AlIr4RhSc2B2 in P4/mbm, no. 127 by r²SCAN => cell volume per atom 13.2 Å^3/atom
La4SbAsS2 in P2/m, no. 10 by r²SCAN+rVV10 => E_f -2.05 eV per atom
ZnBe12Ba in Fm-3c, no. 226 by r²SCAN => calculated E_g 0.00 eV
Cr4CoNiS8 in F-43m, no. 216 by r²SCAN (remark: without LO-TO splitting) => highest Γ-point phonon frequency 379 cm^-1
ZrGe (zirconium monogermanide) in Cmcm, no. 63 by r²SCAN => principal component of the electric field gradient at the zirconium site -1.40 ×10²¹ V/m², quadrupole asymmetry parameter for zirconium 0.41, unsigned quadrupole coupling constant (QCC) of Zr 5.95 MHz, highest Zr NQR frequency 1.73 MHz, principal component of the electric field gradient at the germanium site -6.83 ×10²¹ V/m², quadrupole asymmetry parameter for germanium 0.37
Ta5N6 in P6_322, no. 182 by r²SCAN, at 300 K with vibrations => V(300 K) from r2SCAN with phonon contributions 11.09 Å^3/atom [observed: Ta5N6 (P63/mcm): volume 10.92 Å³/atom (diffraction)]
Ni (111) in contact with O-terminated PtCoO2 (0001) by r²SCAN+rVV10 => interfacial cleavage energy 3.30 J/m^2, W_adh (upper limit 2 × metal surface energy) 3.30 J/m^2, wetting angle 70 degrees, interfacial separation 1.84 Å
CdRb4Br6 in R-3c, no. 167, (10-11) facet, terminated by Rb over Br, from the bulk band edges by HSE => E_vac − E_CBM 2.26 eV